Simulation summary

the Boltzmann equation for a metal (on r2SCAN's electron-phonon coupling, with PBEsol's spin-orbit correction) run on cubic TiTc2Sb in Fm-3m, spin-orbit: if heavy finished: phonon-limited resistivity at 300 K in r2SCAN, with any correction for spin-orbit coupling = 11.92 μΩ cm, phonon-limited resistivity at 300 K along the best direction in r2SCAN, with any correction for spin-orbit coupling = 11.92 μΩ cm, ratio of the highest to the lowest resistivity by direction in r2SCAN, with any correction for spin-orbit coupling = 1.00, mean free path of electrons at 300 K in r2SCAN, with any correction for spin-orbit coupling = 11.0 nm, Drude lifetime of the electrons at 300 K in r2SCAN, with any correction for spin-orbit coupling = 22.9 fs, resistivity at 300 K of a square wire 8 nm wide in r2SCAN, with any correction for spin-orbit coupling = 22.7 μΩ cm
DFT (r2SCAN) run on orthorhombic Sc6Cu5Ge in Immm finished: mean Bader basin volume (Sc) = 11.6 Å³, mean Bader basin volume (Cu) = 22.1 Å³, mean Bader basin volume (Ge) = 26.9 Å³
r2SCAN + SOC run on Al4As2O9 in Pbam, electrons finished: Seebeck coefficient at 300 K (doping 1e+18 per cm³) = -475 μV/K, Seebeck coefficient at 300 K (doping 1e+19 per cm³) = -280 μV/K, Seebeck coefficient at 300 K (doping 1e+20 per cm³) = -111 μV/K, Seebeck coefficient at 300 K (doping 1e+21 per cm³) = -28 μV/K
DFT (r2SCAN) run on BaPdCuGe2 in I-4m2 finished: quadrupole coupling size (Pd) = 49.1 MHz, highest NQR line (Pd) = 14.7 MHz, field gradient Vzz (Cu) = 0.90 ×10²¹ V/m², field gradient's asymmetry (Cu) = 0.00, quadrupole coupling size (Cu) = 4.80 MHz, highest NQR line (Cu) = 2.40 MHz
DFT (PBEsol) run on tetragonal MgTiN2 in I-42d finished: density = 3.356 g/cm³, mean distance to the nearest neighbour = 1.963 Å, lattice constant a = 4.695 Å, lattice constant c = 8.998 Å, mean distance from the Mg site to its 4 nearest neighbours = 2.102 Å
DFT (r2SCAN) run on Sr3C3Te in P-6m2 finished: electron Frohlich coupling = 2.97, electron polaron binding = 91 meV, electron polaron mass = 2.1 m_e, hole Frohlich coupling = 2.15, hole polaron binding = 65 meV, hole polaron mass = 0.99 m_e
DFT (r2SCAN) run on monoclinic Ag5GaSn in C2/c, 119Sn Mössbauer spectroscopy finished: isomer shift against CaSnO3 or SnO2 (Sn) = 2.18 mm/s, quadrupole splitting (Sn) = -1.04 mm/s, field gradient Vzz (Sn) = 12.1 ×10²¹ V/m², field gradient's asymmetry (Sn) = 0.49
DFT (r2SCAN) run on rhombohedral SrCaMg2Ag4 in R-3m finished: absorption of a small sphere in water (400 to 700 nm) = 37 μm²/μm³, absorption of a small sphere in water (700 to 1350 nm) = 4.5 μm²/μm³
r2SCAN with HSE06 band edges run on α-PbO2-type SnO2 in Pbcn, C on O's site (remark: further charges may be stable) finished: zero phonon line (hole capture at charge +2) = 1.64 eV, relaxation energy (hole capture at charge +2) = 0.98 eV, mean phonon energy (hole capture at charge +2) = 96 meV, lower bound on the Huang Rhys factor (hole capture at charge +2) = 10.3
DFT (r2SCAN) run on monoclinic Ba2YGaO5 in P2_1/c finished: shear modulus = 45.4 GPa, Young's modulus = 115 GPa, Poisson ratio = 0.26, density = 5.73 g/cm³, hydrostatic bulk modulus = 74.9 GPa, universal anisotropy index = 0.75
DFT (r2SCAN) run on monoclinic Gd4B4O11F2 in C2/c, evaluated at temperature T = 600 K finished: frequency below which heat is carried in 100 nm grains (50%) = 63 cm-1, frequency below which heat is carried in 100 nm grains (90%) = 569 cm-1
DFT (PBEsol) run on cubic perovskite yttrium orthoaluminate finished: volume = 10 Å³/atom; vs experimental value: YAlO3 (P63/mmc): volume 12.34 Å³/atom (diffraction)